Computed values

Hf<sub>4</sub>PtZn<sub>3</sub> intermetallic (No. 25) by r2SCAN => volume 18.2 Å³ per atom
K<sub>6</sub>OBr<sub>2</sub>Cl<sub>2</sub> (No. 12) by r2SCAN+rVV10 => volume 32.8 Å³ per atom
WMnMoAl (F-43m) by HSE06 => volume 15.2 Å³ per atom
In<sub>4</sub>P<sub>2</sub>BiSb (No. 6), Pm chemical order, 50% hetero-pairs by PET-MAD-S 1.6 (machine-learned potential) => volume 30.7 Å³ per atom
Ti<sub>2</sub>SrBaOSe<sub>2</sub>F<sub>2</sub> (No. 107) by r2SCAN => volume 18.6 Å³ per atom
Ca<sub>3</sub>NaSiS<sub>3</sub> (No. 50) by r2SCAN => volume 23.1 Å³ per atom
CaNiIrGe<sub>2</sub> (calcium nickel iridium germanide) (No. 119) by r2SCAN => volume 17.2 Å³ per atom
Ca<sub>2</sub>CoPtN<sub>2</sub> (calcium cobalt platinum nitride) (No. 47) by PBEsol => volume 15.2 Å³ per atom
Li3Tl (Fm-3m), at 1.5 GPa by SCAN => volume 16.9 Å³ per atom [experimental value: Li3Tl (Fm-3m) at ambient pressure: volume 18.55 Å³/atom (diffraction)]
Hf<sub>2</sub>Zr<sub>2</sub>S<sub>7</sub>Se (No. 8), at 4 GPa by MACE-MPA-0 (machine-learned potential) => volume 22.3 Å³ per atom
Cu<sub>2</sub>Ag<sub>5</sub> intermetallic (No. 139) by r2SCAN => volume 15.6 Å³ per atom
LaIr3 (R-3m) by PET-OMat (a learned potential that was trained on PBE), at its own relaxed structure and not DFT's => volume 18.8 Å³ per atom
La3Y2Mg (P4/mmm) by r2SCAN => volume 34.7 Å³ per atom
UPTe (No. 129) by PBEsol+U (remark: doubtful) => volume 24.0 Å³ per atom [experimental value: UPTe (I4/mmm): volume 23.85 Å³/atom (diffraction)]
Mg<sub>6</sub>RhAu<sub>3</sub> intermetallic (No. 11) by r2SCAN => volume 17.5 Å³ per atom
FeNi<sub>4</sub> intermetallic (No. 71) by PBEsol => volume 10.5 Å³ per atom
InAuSiTe<sub>4</sub> (No. 82) by r2SCAN => volume 32.0 Å³ per atom
MoC (molybdenum carbide) (No. 194) by MS2 => volume 11.9 Å³ per atom
C<sub>12</sub>H<sub>16</sub>Cl<sub>4</sub>N<sub>2</sub>O<sub>6</sub>Pt (No. 2) by PET-MAD-S 1.6+D3(BJ) (machine-learned potential) => volume 11.0 Å³ per atom [experimental value: volume 11.36 Å³/atom (173 K, diffraction)]
Ba2CuAu (P63/mmc), -0.75% uniaxial strain along [1-100] by LDA (remark: doubtful: this method may have relaxed the cell to another structure than the given one) => volume 33.9 Å³ per atom
C9H9NO2 (P-1) by r2SCAN+rVV10 => volume 8.7 Å³ per atom [experimental value: volume 9.20 Å³/atom (150 K, diffraction)]
Ti<sub>4</sub>ZnInC<sub>2</sub> (titanium zinc indium carbide) (No. 187) by r2SCAN => volume 14.4 Å³ per atom
HgB<sub>2</sub>C<sub>8</sub>N<sub>8</sub> (No. 164), -3% biaxial strain parallel to (0001) by PET-MAD-S 1.6+D3(BJ) (machine-learned potential) => volume 16.1 Å³ per atom
rock salt LuTe (No. 225) by r2SCAN => volume 27.3 Å³ per atom [experimental value: volume 26.48 Å³/atom (diffraction)]